DFT (PBEsol) run on Ta3Zn (Pm-3n) finished: density of states within about 0.2 eV of the Fermi level = 1.279 states/eV per atom
mBEEF run on VAl4 (Im-3m) (remark: doubtful) finished: density of states within about 0.2 eV of the Fermi level = 0.583 states/eV per atom
r2SCAN meta-GGA run on Mg5PdIn2 (I4/mmm), +0.5% biaxial strain in the (001) plane (remark: doubtful) finished: density of states within about 0.2 eV of the Fermi level = 0.308 states/eV per atom
HSE06 hybrid DFT run on HfTaIn4 (P4/mmm) finished: density of states within about 0.2 eV of the Fermi level = 0.375 states/eV per atom
HSE06 hybrid DFT run on D03 Fe3Si, uniaxial strain ε = -2.4% along [001] finished: density of states within about 0.2 eV of the Fermi level = 0.271 states/eV per atom, spin polarisation near the Fermi level = -13.09 %, largest spin moment on one atom = 2.950 μB [experimental value: unstrained Fe3Si (Fm-3m): ordered moment 1.2 μB (for Fe)]
r2SCAN meta-GGA run on Zr3Ti3Ge2As (P-62m), -1% biaxial strain in the (0001) plane finished: density of states within about 0.2 eV of the Fermi level = 0.342 states/eV per atom, energy relative to the unstrained cell = 2.293 meV/atom, mean in-plane stress, positive in tension = -2.187 GPa
optB88-vdW run on ZnAgIn (No. 129) finished: density of states within about 0.2 eV of the Fermi level = 0.263 states/eV per atom
rev-vdW-DF2 run on Pb2CdSSe2 (I4mm) finished: density of states within about 0.2 eV of the Fermi level = 0.076 states/eV per atom
r2SCAN+D4+SOC run on Ag4CuAl3(110) (No. 10), film thickness 4.9 Å finished: density of states within about 0.2 eV of the Fermi level = 0.321 states/eV per atom
HSE12s run on CuAuSn (No. 139), biaxially strained by +3% in the (001) plane, cell otherwise fixed finished: density of states within about 0.2 eV of the Fermi level = 0.271 states/eV per atom, energy relative to the unstrained cell = 19.34 meV/atom, mean in-plane stress, positive in tension = 5.098 GPa
HSE06 hybrid DFT run on Y4SiSe3(100) (No. 139), film thickness 8.6 Å (remark: doubtful) finished: density of states within about 0.2 eV of the Fermi level = 0.271 states/eV per atom
r2SCAN+rVV10 run on Hf4IrAs(101) (No. 124), film thickness 8.4 Å finished: density of states within about 0.2 eV of the Fermi level = 0.822 states/eV per atom
DFT (PBEsol) run on Sc5Pt4Li (No. 123), under biaxial strain of -0.8% in the (001) plane finished: density of states within about 0.2 eV of the Fermi level = 0.733 states/eV per atom, mean in-plane stress, positive in tension = -1.834 GPa
HSE06 hybrid DFT run on Ti3NbFe2(110) (No. 123), film thickness 6.2 Å finished: density of states within about 0.2 eV of the Fermi level = 0.560 states/eV per atom
DFT (PBEsol) run on Rh2In3 (P-3m1) finished: density of states within about 0.2 eV of the Fermi level = 0.643 states/eV per atom, shear modulus (Hill average) = 48.23 GPa, Young's modulus (Hill average) = 129.0 GPa, elastic constant C11 = 197.4 GPa, elastic constant C12 = 101.1 GPa, elastic constant C13 = 86.29 GPa
AM05 run on Sc2TiB6 (No. 191) finished: density of states within about 0.2 eV of the Fermi level = 0.276 states/eV per atom